| compound | space group | system | method | remark | result | expt. |
|---|---|---|---|---|---|---|
| NaMg2PCl2 | R-3m | - | r²SCAN+rVV10 | - | cell volume per atom 23.1 Å^3/atom | - |
| cubic SnF$_3$ | Fm-3m | - | r²SCAN with independent particles and HSE06's gap, at long wavelengths | - | IPA birefringence Δn(0) in the static limit 0.000; index of refraction n(λ → ∞) at the independent-particle level 1.54 | - |
| orthorhombic Na$_5$As$_2$H | Cmc2$_1$ | - | HSE06 | - | calculated E$_g$^dir 1.02 eV | - |
| rhombohedral MgGeBr$_6$ | R3 | isolated sheet, N = 2 layers | SevenNet-0+D3(BJ) (machine-learned potential) | - | cleaving energy 0.15 J/m2 | - |
| VSSe | - | isolated sheet, two monolayers in the same orientation, selenium above vanadium | PBE+D3(BJ) | doubtful | interlayer binding energy of the bilayer 0.593 J/m2 | - |
| hexagonal CaPtAs | P6$_3$/mmc | - | PBEsol | - | PBEsol (∂P/∂T)_V at 300 K 2.52 MPa/K | - |
| monoclinic Zn$_4$SiTe$_6$ | P2$_1$ | - | HSE06 | - | calculated E$_g$^dir 1.89 eV | - |
| hexagonal WC | - | - | r2SCAN | - | e-ph resistivity at 300 K (I ∥ ab) 12.93 μΩ-cm; phonon contribution to the c-axis resistivity at 300 K 12.65 μΩ-cm; electron-phonon coupling strength λ 0.159; mean free path l$_e$ of conduction electrons at 300 K 25.12 nm | resistivity = 19.2 μΩ cm (printed as conductivity), resistivity = 19 μΩ cm |
| InAlP2 | I-42d | - | r²SCAN with spin-orbit coupling | - | single-axis share of the spin texture at the conduction band minimum in r²SCAN 50 %; overall single-axis fraction of the CBM spin texture (r2SCAN) 50 %; valley splitting energy at the top of the valence band with the r2SCAN meta-GGA 0.000 meV | - |
| hexagonal HfOsSi | P-62m | - | r2SCAN | - | formation energy -0.90 eV/atom | - |
| trigonal Tl$_2$O | P-3m1 | - | vdW-DF-cx | - | exfoliation energy 21.6 meV/Å^2 | - |
| Y2SeBr3 | Imm2 | - | rev-vdW-DF2 | - | net spin moment 0.00 μ_B/atom | - |
| SmCo2Ni2Sb | Cmmm | - | r2SCAN | - | theoretical density 8.80 g/cm^3; energy relative to the most stable decomposition products 246 meV per atom; density of states at the Fermi energy 0.67 per eV per atom | - |
| monoclinic RbCu$_3$Te$_2$ | C2/m | - | r2SCAN | - | cell volume per atom 24.4 Å^3/atom | - |
| Y2RuRhB4 | P21/m | - | PBE | - | minimum plasma frequency over all directions 1.75 eV; intraband plasma frequency maximised over crystal directions 2.47 eV; r.m.s. velocity on the Fermi surface 2.26 10⁵ m/s; electron mean free path–resistivity product λρ_0 24.9 10⁻¹⁶ Ω m²; (ρλ)_min (best transport axis) 20.9 10⁻¹⁶ Ω m²; resistivity–mean free path product along the least favorable axis 39.2 10⁻¹⁶ Ω m² | - |
| ThCr2Si2-type BaRh$_2$As$_2$ | - | - | PBEsol | - | net spin moment 0.00 μ_B/atom | - |
| hexagonal BaBe$_3$O$_4$ | P6$_3$22 | - | r2SCAN | - | theoretical density 4.39 g/cm^3; atomization energy per atom 6.04 eV/atom | - |
| monoclinic Ca$_3$PdO$_4$ | C2/m | - | r²SCAN+rVV10 | - | cell volume per atom 13.2 Å^3/atom | - |
| orthorhombic Li$_5$CuSbAs | Pmma | - | r²SCAN+rVV10 | - | theoretical density 3.63 g/cm^3; energy relative to the most stable decomposition products 37 meV per atom; atomization energy per atom 2.88 eV/atom | - |
| tetragonal TiTaMo$_2$ | P4mm | - | PBEsol | - | orientation-averaged ρλ product 6.095 10⁻¹⁶ Ω m²; basal-plane resistivity scaling figure of merit (ρ$_{0λ}$) 5.691 10⁻¹⁶ Ω m²; ρ × λ parallel to the c axis 7.101 10⁻¹⁶ Ω m²; Voigt-Reuss-Hill Poisson ratio ν$_{VRH}$ 0.328; polycrystalline longitudinal sound velocity 5.325 km s⁻¹; speed of sound (shear waves, polycrystal) 2.694 km s⁻¹ | - |
| trigonal InGaN$_2$ | P3m1 | - | PBEsol | - | calculated band gap 0.30 eV | In0.5Ga0.5N (alloy, wurtzite, P63mc): band gap = 1.75 eV (film, 295 K, optical absorption) |
| hexagonal BaZnSi | P-6m2 | - | r2SCAN | - | theoretical density 4.78 g/cm^3; energy relative to the most stable decomposition products -28 meV per atom; atomization energy per atom 3.19 eV/atom; density of states at the Fermi energy 0.26 per eV per atom | - |
| rock-salt AgBr | - | - | PET-OMAD-S (machine-learned potential) | - | VRH shear modulus G 9.37 GPa; Hill Young's modulus E$_H$ 26.48 GPa; stiffness matrix element C11 74.34 GPa; stiffness matrix element C12 38.93 GPa; stiffness matrix element C44 5.94 GPa; highest Γ-point phonon frequency of the simulation cell 134.5 cm-1 | shear modulus = 8.7 GPa (isotropic-solid value), Young's modulus = 24.7 GPa, C11 = 56.1 GPa (NaCl type, single crystal, 300 K, adiabatic), C12 = 34.14 GPa (195 K), C44 = 7.3 GPa (single crystal, 298 K) |
| rhombohedral RbAgBi$_2$Se$_4$ | R3m | - | r²SCAN+rVV10 | - | theoretical density 6.53 g/cm^3; energy relative to the most stable decomposition products 36 meV per atom; atomization energy per atom 3.08 eV/atom | - |
| trigonal TlSbO$_3$ | P-31c | - | HSE06 | - | calculated E$_g$^dir 3.27 eV | - |
| rhombohedral MnSiO$_3$ | R-3 | - | r²SCAN+U+rVV10 | - | largest local moment 4.11 Bohr magnetons; μ$_{0M}$ 0.00 T; lowest energy among non-FM spin configurations, referenced to FM -73 meV per magnetic atom | - |
| trigonal KAu$_3$S$_2$ | P-3m1 | - | r2SCAN | - | cell volume per atom 27.1 Å^3/atom | - |
| monoclinic La$_5$Fe$_2$O$_{12}$ | C2 | - | r²SCAN+U | - | theoretical density 5.86 g/cm^3; energy relative to the most stable decomposition products 80 meV per atom | - |
| fluorite-type LuH$_2$ | Fm-3m | - | PBEsol | - | cell volume per atom 10.2 Å^3/atom | volume = 10.62 Å³/atom (diffraction) |
| cubic K$_2$BiFeO$_6$ | Fm-3m | - | r2SCAN | - | theoretical density 5.74 g/cm^3; atomization energy per atom 3.78 eV/atom; density of states at the Fermi energy 0.329 per eV per atom | - |
| L12 YIn$_3$ | - | at 4 GPa | r2SCAN | - | electron-phonon resistivity at 300 K 11.3 μΩ-cm | YIn3 (Pm-3m) at ambient pressure: resistivity = 8 μΩ cm (single crystal, 295 K, four-wire resistance) |
| AlBNAs | R3m | - | PBEsol+D3 | - | lowest q = 0 optical phonon frequency ν$_{opt}$ (minus sign if imaginary) 152.0 cm-1 | - |